DFT results

Compound	Space group	Case	Method	Result	lab value
C14H11NO4	No. 15	-	r²SCAN	r2SCAN gap without the coupling 2.24 eV	-
Na3Fe(NH3)(CN)5·7H2O	No. 2	-	r²SCAN+rVV10 shifted to the HSE06 gap	onset of direct absorption at 1 per μm 5.57 eV; calculated onset above band gap 0.06 eV; onset of direct absorption at 10 per μm 5.78 eV; direct absorption at 589 nm 0.00 per μm; efficiency of an ideal solar cell 0.5 μm thick by direct absorption 0.0 %	-
V3MnRh4	No. 26	-	r²SCAN	nearest neighbours (V–Mn) 2.45 Å; nearest neighbours (V–V) 2.52 Å; nearest neighbours (V–Rh) 2.58 Å	-
YPt5AlGa	No. 42	-	GGA-PBEsol	volume 15.6 Å³/atom	-
K3CaPu2O6	No. 12	-	r²SCAN	site moments (Pu) 4.01 μB	-
Zr4C2S	No. 166	-	r²SCAN	wavelength (dip in reflectance) 480 nm; reflectance (dip in reflectance) 36 %	-
Sr6InRu2O12	No. 12	-	r²SCAN	density 5.70 g/cm³	-
Rb2Nb6VCl18	No. 148	-	HSE06	sizes of the largest moments within atomic spheres (V) 2.56 μB	-
AgTi3Se6	No. 148	-	r²SCAN	electrons per atom (filled shells, Ag 4d) 9.8; band centre from the Fermi level (filled shells, Ag 4d) -4.41 eV; electrons per atom (filled shells, Ti 3d) 2.7; band centre from the Fermi level (filled shells, Ti 3d) -3.12 eV; electrons per atom (filled shells, Se 4p) 4.6; band centre from the Fermi level (filled shells, Se 4p) -3.48 eV	-
rock-salt LaSb	-	-	r²SCAN+rVV10	highest mode slope 4.4 cm-1/GPa; highest mode Gruneisen parameter 2.10; least Gruneisen parameter of modes from 50 cm-1 2.1; bulk modulus 57 GPa	bulk modulus 71.5 GPa (powder, high-pressure X-ray diffraction)
SrIrRh	Imma	-	MACE-MPA-0 (machine-learned potential)	lowest optical phonon at the zone centre (negative if imaginary) 70.70 cm⁻¹	-
Ag2HgSnSe3S	No. 8	conduction electrons	HSE06+SOC	highest power factor over relaxation time (300 K) 1.1 ×10¹⁰ W/(m K² s); highest power factor over relaxation time (600 K) 3.1 ×10¹⁰ W/(m K² s); highest power factor over relaxation time (900 K) 5.8 ×10¹⁰ W/(m K² s)	-
Pt3Ni2In	No. 123	constrained to the Pt3Ni2Au lattice	PBEsol+SOC	net moment 0.26 μB/atom	-
YTiSi3	No. 194	-	r²SCAN	volume 18.1 Å³/atom	-
GaAs	No. 136	conduction electrons	HSE06+SOC	highest power factor over relaxation time (with a coefficient of at least 100 microvolt per K, 300 K) 4.2 ×10¹⁰ W/(m K² s); highest power factor over relaxation time (with a coefficient of at least 100 microvolt per K, 600 K) 15 ×10¹⁰ W/(m K² s); highest power factor over relaxation time (with a coefficient of at least 100 microvolt per K, 900 K) 70 ×10¹⁰ W/(m K² s)	-
Ti3OsIr	No. 107	-	GGA-PBEsol	bulk modulus 220 GPa	-
LiYS2	No. 122	-	r²SCAN	lowest optical phonon at the zone centre (negative if imaginary) 85.53 cm⁻¹; mean electronic relative permittivity 4.026; long-wavelength refractive index (mean over directions) 2.006; birefringence (extraordinary less ordinary index) 0.046	-
BaSr3AsSbBr2	No. 6	-	GGA-PBEsol	energy of formation -1.59 eV/atom	-
RbSrFeBr5	No. 15	-	r²SCAN+U+rVV10	volume 36.7 Å³/atom	-
FeAl6	No. 63	-	r²SCAN	field gradient Vzz (Fe) 2.12 ×10²¹ V/m²; field gradient's asymmetry (Fe) 0.10	-
Mg2AgInS4	No. 121	-	MACE-MPA-0 (machine-learned potential)	lowest optical phonon at the zone centre (negative if imaginary) 56.82 cm⁻¹	-
Sr2Cu0.5Pd0.5O3	No. 71	random mixed crystal	r²SCAN	energy of formation -2.30 eV/atom	-
NdPd2O4	I41/a	-	r²SCAN	absorption of a small sphere in water (400 to 700 nm) 5.0 μm²/μm³; absorption of a small sphere in water (700 to 1350 nm) 15 μm²/μm³	-
CaSn3S4	No. 6	-	r²SCAN and r²SCAN+rVV10	static permittivity 42.6	-